Simulation summary

L12 CrPt3 (space group Pm-3m) by revTPSS → Cr spin moment 2.69 Bohr magnetons, Pt spin moment 0.03 Bohr magnetons [observed: ordered moment = 2.88 μB (for Cr, polarized neutron diffraction), ordered moment = 0.27 μB (Cu3Au type, for Pt, ordered state)]
Cr2GaC (space group P6_3/mmc) by vdW-DF-cx → Cr spin moment 0.43 Bohr magnetons